First-principles data

crystal & space group & system & method & remark & result & lab value \\
\hline
VPd4Au & Pmmm & - & DFT (r2SCAN) & - & Néel temperature TN 276 K; mean-field ordering temperature 539 K; Curie–Weiss θ -398 K; magnon energy bandwidth 207 meV & - \\
MgVSi2O6 & C2/c & double counting: following, bands: r2scan, kelvin: 600 & r2SCAN+DMFT at 600 K & - & magnetic-ion PDOS normalized to the total DOS at the poorer DMFT gap edge (0 when the gap is absent or determined by a wide band) 0.00 % & - \\
TmFeO3 & Pnma & - & HSE06+D3 & 4f moments left out & Fe spin moment 3.96 μ_B & - \\
Li2Hg2IrO6 & C2/m & - & DFT (r2SCAN) & - & energy above the ground-state hull 68 meV per atom; cohesion energy 3.56 eV atom⁻¹; mass per unit volume 8.37 g/cm^3; ΔEf with SOC -1.003 eV atom⁻¹ & - \\
Ba2SrMoO6 & P21/c & - & DFT (r2SCAN) & - & energy above the ground-state hull 0.0 meV per atom; cohesion energy 5.72 eV atom⁻¹; mass per unit volume 5.83 g/cm^3 & - \\
B2 MgLa & - & - & BLYP & - & Poisson's ratio (Hill) 0.250 & - \\
Y2Pd4GaSn3 & P-4m2 & - & DFT (r2SCAN) & - & E_f -0.76 eV atom⁻¹ & - \\
ThCu4Al8 & I4/mmm & - & DFT (r2SCAN) & - & real dielectric function ε1(633 nm) -11; imaginary dielectric function ε2(633 nm) 28 & - \\
ZnIn2CrF6 & I4/mmm & - & r2SCAN+U & - & In quadrupolar coupling constant CQ (absolute value) 26.3 MHz; highest In NQR frequency 4.39 MHz; electric field gradient (EFG) Vzz at chromium nuclei -3.73 ×10²¹ V/m²; chromium electric field gradient (EFG) asymmetry parameter 0.00; Cr quadrupolar coupling constant CQ (absolute value) 13.5 MHz; highest Cr NQR frequency 6.76 MHz & - \\
LaIr2B2C & I4/mmm & - & DFT (r2SCAN) & - & dω/dP of the highest-frequency phonon 7.2 cm-1/GPa; γi of the highest-frequency mode 1.40; minimum mode Grüneisen parameter for frequencies at or above 50 cm-1 1.1; K0 227 GPa & - \\
Nb3W2B6 & Cmmm & - & DFT (r2SCAN) & - & elastic constant C11 562 GPa; elastic constant C12 196 GPa; elastic constant C13 189 GPa; elastic constant C22 551 GPa; elastic constant C23 198 GPa; elastic constant C33 527 GPa & - \\
Gd2Mo2C3 & C2/m & - & DFT (r2SCAN) & - & volume 15.1 A^3/atom & volume 15.07 Å³/atom (293 K, diffraction) \\
LaRh2Al5 & Immm & - & DFT (r2SCAN) & - & CIE 1976 lightness 78; CIE 1976 a* coordinate -1; CIELAB b* (+ yellow, − blue) 5; CIELAB chroma 5 & - \\
CuAl3Te5 & P1 & - & DFT (r2SCAN) & - & K0 36 GPa & - \\
CsMgTlTe2 & C2/m & - & PET-MAD-S 1.6+D3(BJ) (machine-learned potential) & - & volume 39.3 A^3/atom & - \\
YTi3Pd12 & P4/mmm & neutral palladium-site vacancy (site 5 of 5), 32-atom supercell, elemental reference states & PET-OMat-S (machine-learned potential) & - & formation energy E_f 2.19 eV & - \\
MgS0.0625Se0.9375/Hg0.25Cd0.75S heterostructure on a (001) MgS0.0625Se0.9375 substrate & - & - & HSE06 + spin-orbit coupling & - & conduction band offset Ec(second layer) − Ec(first layer) -1.520 eV; valence band offset Ev(first layer) − Ev(second layer) -0.452 eV; calculated Eg(first layer) 3.546 eV; calculated Eg(second layer) 1.573 eV & - \\
Sc2NiAl4Ge2 & I4/mmm & - & DFT (r2SCAN) & - & calculated band-gap energy 0.00 eV & - \\
ordered W0.75Mo0.25O3 & I4mm & - & DFT (r2SCAN) & - & RI at 193 nm 1.389 & - \\
MgAl2SeS2Te & P1 & - & DFT-LDA & doubtful & direction-averaged hole mass mh (harmonic mean) 0.974 mₑ & - \\
TaNb5As2P4 & P1 & - & DFT (r2SCAN) & - & maximum zone-centre phonon frequency ω_max of the modelled cell 390.7 cm⁻¹; enthalpy of mixing ΔH_mix from the Fdd2 end members Nb3AsP2 and Ta3AsP2 -0.852 meV per atom & - \\
ZrTaN(001) surface & P4/nmm & - & DFT (r2SCAN) & - & meta-GGA (r2SCAN) adsorption energy for *H 0.20 eV; r2SCAN-calculated adsorption energy E_ads for OH -0.931 eV; difference in adsorption energy (H minus OH) at the r2SCAN level 1.13 eV & - \\
La2Si2O7 & P1 & silicon interstitial & r2SCAN with HSE06 band edges & further charges may be stable & E_ZPL (hole capture, initial charge +1) 4.55 eV; relaxation energy E_rel (hole capture, initial charge +1) 2.05 eV; emission peak energy for radiative hole capture in charge state +1 2.50 eV; emission linewidth at 300 K for hole capture by the +1 charge state 0.84 eV & - \\
Rh4Sb3Te5(10-11) surface & R3 & - & PET-MAD & - & E_ads(CO2, molecular) (MLIP energies and geometries) -0.25 eV & - \\